Simulation summary

## ScAl2N3 (space group P3m1)
GGA-PBEsol results
mean electron mass: 1.04 electron masses

## CaMg2P2 (space group P-3m1)
HSE results
energy of formation: -1.08 eV per atom

## marcasite-type RuP2
r²SCAN results
calculated band gap: 0.62 eV
lab value: optical gap 0.8 eV (300 K, direct)

## CaMn2Ni3 (space group P6/mmm)
r²SCAN results
net moment: 1.49 μB per atom

## BeZnS2 (space group P-4m2)
rSCAN results
remark: doubtful: it includes the strain energy of another functional's geometry
energy of mixing from ZnS and BeS in the F-43m structure: 34.26 meV/atom

## Ra6Ni2O9 (space group I4/m)
r2SCAN+U results
largest atomic moment: 1.87 μB
magnetisation: 0.00 T
lead of parallel spins over the best other order: -1 meV per magnetic atom

## KNaAl2Se4 (space group C2)
r2SCAN+rVV10 results
static permittivity: 8.0

## Be4Al5Mo3O16 (space group Pm)
r²SCAN results
remark: the magnetic order is undecided
largest atomic moment: 1.67 μB
magnetisation: 0.14 T
lead of parallel spins over the best other order: -38 meV per magnetic atom

## Na2Te (space group Fm-3m), -2% uniaxial strain along [001]
GGA-PBE results
volume: 32.4 Å³ per atom
lab value: unstrained Na2Te (Fm-3m): volume 32.60 Å³/atom (diffraction)

## Ti2NbCN2 (space group I4mm)
PBE+rVV10L results
remark: doubtful: it includes the strain energy of another functional's geometry
energy of formation: -1.35 eV per atom

## cubic AlSb, uniaxial ε_[110] = +3%, ε_⊥ = 0
PBE+D3 results
energy relative to the unstrained cell: 7.720 meV/atom
uniaxial stress, positive in tension: 2.744 GPa

## K2RuPbH6 (space group Fm-3m)
r2SCAN+rVV10 results
volume: 13.0 Å³ per atom

## CsAsTeO6 (space group P312)
r2SCAN+rVV10 results
volume: 16.5 Å³ per atom

## Tm2Ir3Cu (space group R-3m)
the Hubbard-I limit (on PBEsol, with multiplets scaled to measurement) results
f ion's valence in the Hubbard-I limit: 3
energy to bring an electron from the filled bands into the f shell, in the Hubbard-I limit: 2.1 eV

## WMoN2 (space group P-6m2), fixed TiMoN2 cell
DFT-LDA results
density of states within about 0.2 eV of the Fermi level: 0.474 states/eV per atom
mean Fermi velocity: 6.657 10⁵ m/s

## lithium azide (LiN3) (space group C2/m)
HSE results
energy of formation: -0.04 eV per atom
lab value: formation enthalpy 10.8 kJ/mol (298 K)